Calculated properties

compound & space group & case & functional & ε$_{s}$ & measured \\
\hline
SrCaZnSbAs & Cmc21 & - & r²SCAN and r²SCAN+rVV10 & 16.4 & - \\
Be$_{2}$Hg$_{2}$SeS$_{3}$ & Pm & - & DFT-r2SCAN & 13.6 & - \\
Li$_{2}$YAlSeS$_{3}$ & Pm & on the lattice of Li2YScSeS3 & DFT-PBEsol & 25.9 & - \\
BaCa$_{2}$WN$_{4}$ & Pmn2$_{1}$ & - & DFT-r2SCAN & 10.9 & - \\
Ba$_{3}$SiS$_{4}$O & R3m & - & DFT-PBEsol & 12.3 & - \\
CaMgNiH$_{4}$ & P2$_{1}$3 & - & DFT-r2SCAN & 23.4 & - \\
Ca$_{2}$LaNbO$_{6}$ & R3 & +2% biaxial strain in the (0001) plane, other dimensions held & DFT-PBEsol & 25.2 & unstrained Ca(La0.5Nb0.5)O3 (alloy, perovskite, P21/c): static permittivity 23 (ceramic, microwave frequency) \\
Ruddlesden-Popper distrontium titanate & I4/mmm & - & HSE06+D3 & 41.6 & static permittivity 39.41 (tetragonal Ruddlesden-Popper n=1, ceramic, Hakki-Coleman dielectric resonator) \\